compound & space group & theory & result & lab value \\
\hline
antifluorite dilithium telluride & - & HSE06 & V/N 22.7 Å^3/atom & volume 22.93 Å³/atom (diffraction) \\
Cu3SbS4 & Pmn21 & r²SCAN & D(E_F) with spin-orbit interaction 0.03 per eV per atom & - \\